Crystal  Space group  Case  Method  Remark  Result  experiment
Li3Sn2Cl7  #36  -  r²SCAN  -  E above hull 40 meV atom⁻¹; E_coh 3.26 eV/atom; crystal density 2.90 g/cm^3; E_form (SOC) -1.562 eV/atom  -
CrMoO3  #148  -  r2SCAN+U  -  total magnetic moment per atom 0.0 μB per atom  -
Hf3Se2  #139  -  r2SCAN+D4  -  shear modulus G 46 GPa; tensile modulus 110 GPa  -
perovskite strontium hafnium sulfide  #62  interstitial S (S_{i})  r2SCAN with HSE06 band edges  further charges may be stable  transition level (2+/4+) above Ev 0.23 eV; transition level (2+/4+) below Ec 2.09 eV; transition level (0/2+) above Ev 0.62 eV; transition level (0/2+) below Ec 1.70 eV; transition level (2−/0) above Ev 2.19 eV; transition level (2−/0) below Ec 0.13 eV  -
NaCl(100)/NdS2(100), fit 3  -  -  r2SCAN+rVV10 with HSE06 band edges  4f levels left out  valence-band offset (film minus the substrate) -2.29 eV; conduction-band offset (film minus the substrate) 3.38 eV  -
Ir3PtGa4  #123  substitutional Ge impurity at the Ga site (Ge_{Ga}) (14-fold site), 1 in 16  SevenNet-l3i5 (machine-learned potential)  -  substitution energy E_sub 0.8 eV  -
K2MoBr6  #87  -  r2SCAN+U+rVV10  -  principal EFG component Vzz at the K site -0.37 ×10²¹ V/m²; electric field gradient asymmetry η at the potassium nucleus 0.01; absolute value of the nuclear quadrupole coupling constant of potassium 0.542 MHz; highest ν_NQR(K) 0.271 MHz; principal EFG component Vzz at the Mo site -11.0 ×10²¹ V/m²; electric field gradient asymmetry η at the molybdenum nucleus 0.00  -
Hf2NiGeSi  #12  -  GGA-PBEsol  -  wavenumber of the lowest-lying optical phonon at the Brillouin zone centre (negative if imaginary) 83.39 cm⁻¹  -
(010)-oriented ordered Sr0.75Ca0.25SnO3 surface  #6  top layer 2 O, then 2 Sn, from the bulk band edges  r²SCAN  -  CBM depth below vacuum 3.6 eV  -
Ca2LaBiO6  #148  -  GGA-PBEsol  -  wavenumber of the lowest-lying optical phonon at the Brillouin zone centre (negative if imaginary) 125.7 cm⁻¹; average high-frequency dielectric constant 4.596; mean long-wavelength refractive index 2.144; birefringence n∥ − n⊥ relative to the optic axis -0.002  -
Zn4OS3  P-43m  neutral S vacancy, S-rich  r²SCAN  -  formation enthalpy 3.6 eV  -
Nb5Se2S2  #12  -  r2SCAN+rVV10  -  elongation of the equilibrium morphology 1.36; Wulff shape flatness 1.04; surface area fraction of the dominant form on the equilibrium crystal shape 21 %; average surface energy of the equilibrium crystal shape 1.20 J/m²; formation energy of a 5 nm nanoparticle -0.763 eV/atom; equilibrium morphology sphericity 0.91  -
CrCoPt2  #123  -  r²SCAN  -  volume per atom 14 Å^3/atom  volume = 13.66 Å³/atom (diffraction)
tellurium(VI) oxide (TeO3)  #52  at 300 K  r²SCAN  -  median mean free path (MFP) of heat-conducting phonons 130 nm; median vg (heat carriers) 3.0 km s⁻¹; median relaxation time τ of the heat carriers 39 ps  -
CoTi(PO4)2  P-1  -  r2SCAN+U and HSE06  -  high-frequency dielectric constant 3.39; ionic contribution to the dielectric constant 6.46; optical refractive index 1.84; birefringence 0.042; below-bandgap Fresnel reflectance 0.088; clamped-ion polarisability 14.8 Å³ per formula unit  -
stannic oxide (SnO2)  #72  -  r²SCAN  -  ΔEf -1.5 eV/atom  SnO2 (P42/mnm): formation enthalpy = -138.1 kcal/mol (291 K)